bismuthinite (bismuth(III) sulfide) was studied in LAK (remark: from a calculation that gave no moduli), where its C11 equals 26.1 GPa, its C12 equals 14.2 GPa, its C13 equals 13.6 GPa, its C33 equals 43.2 GPa, its C44 equals 26.3 GPa and its C66 equals -1.8 GPa.
When BiFeO3 (R3c) is measured, the C11 is 215 GPa (by acoustic pump-probe spectroscopy, on a single crystal) and the C44 is 40 GPa (by acoustic pump-probe spectroscopy, on a single crystal). Within RPBE, rhombohedral BiFeO3 in R3c (remark: from a calculation that gave no moduli) is found to have a C11 of 162 GPa, a C12 of 84.2 GPa, a C13 of 21.2 GPa, a C33 of 103 GPa, a C44 of 14.4 GPa and a C66 of 39.0 GPa.
rhombohedral Pb2 Sn1 Te4 Zn1 in R-3m was studied in SevenNet-0 (machine-learned potential), where its C11 equals 44.47 GPa, its C12 equals 46.52 GPa, its C13 equals 35.42 GPa, its C33 equals 65.12 GPa and its C44 equals 14.69 GPa.